Calculated properties

PdIrRh (Pmmn) was studied in DFT-r2SCAN, where its shortest Rh–Ir distance equals 2.65 Å and its first-neighbor distance r(Pd–Pd) equals 2.72 Å.
Au₂Pt₇Ba₃ (R-3m) was studied in DFT-r2SCAN, where its ħω_p (intraband, unscreened) equals 2.86 eV, its unscreened plasma energy (minimum over polarisation directions) equals 2.49 eV, its position of the lowest plasmon resonance equals 11.71 eV, its negative of the ratio of the real to the imaginary part of the permittivity at 633 nm equals 0.08, its solar absorptance of an opaque sample equals 46 % and its fraction of daylight transmitted by a 10-nm-thick film equals 22 %.
Within DFT-r2SCAN, WHfBaO₆ (P312) is found to have a density ρ of 6.96 g/cm3, an energy relative to competing phases of 87 meV atom⁻¹ and a cohesive energy E_c of 6.81 eV/atom.
I-42m Cu2ZnGeS4(110) on R-3m RbDyO2(10-14) was studied in r²SCAN+rVV10, where its work of separation equals 0.63 J m⁻², its minimum interfacial distance equals 1.88 Å and its potential step due to the interface dipole equals 2.16 eV.
HgLi₆I₈ (Fm-3m) was studied in DFT-HSE06, where its calculated lowest direct bandgap equals 1.87 eV, its calculated E_g (with SOC) equals 1.74 eV and its calculated E_g^dir (with SOC) equals 1.74 eV.
Bi2TeI (R-3m) was studied in r²SCAN+rVV10, where its principal EFG component V_zz at the Te site equals -5.85 ×10²¹ V/m², its Te quadrupolar asymmetry parameter η_Q equals 0.00, its principal EFG component V_zz at the I site equals 13.3 ×10²¹ V/m², its I quadrupolar asymmetry parameter η_Q equals 0.00, its I quadrupolar coupling constant C_Q (absolute value) equals 221 MHz and its highest I NQR frequency equals 66.4 MHz.
The (11-26) surface of NiSn(BO3)2 (R-3) was studied in r²SCAN+U, where its surface energy per unit area equals 1.29 J m⁻².
Sn₂Ni₂TiZr (Pm) was studied in DFT-r2SCAN, where its formation energy equals -0.65 eV/atom.
Within SCAN, Cs2AgBiBr6 (Fm-3m) (+1.2% biaxial strain in the (001) plane) is found to have a calculated lowest direct bandgap of 2.507 eV. When Cs2AgBiBr6 (Fm-3m) is measured, the smallest direct gap is 2.5 eV (film, optical absorption).
Within DFT-r2SCAN, GaZnAg (C2/m) is found to have an average partial charge on silver by Bader partitioning of -0.25 e, an average partial charge on zinc by Bader partitioning of 0.13 e and an average partial charge on gallium by Bader partitioning of 0.11 e.
SrSnO₃/Ba₀.₅Ca₀.₅HfO₃, strained to SrSnO₃ (001) was studied in a dielectric-dependent hybrid+SOC, where its valence band offset E_v(first layer) − E_v(second layer) equals -0.162 eV, its calculated band gap of the first layer equals 4.281 eV and its calculated band gap of the second layer equals 6.001 eV.
Within DD-RSH-CAM, Ge(As) in As₂Se₃ (diarsenic triselenide) (C2/m) (atomic position 4i: 0.3, 0, 0.86) is found to have a PL FWHM (300 K, hole capture, initial charge -1) of 0.26 eV.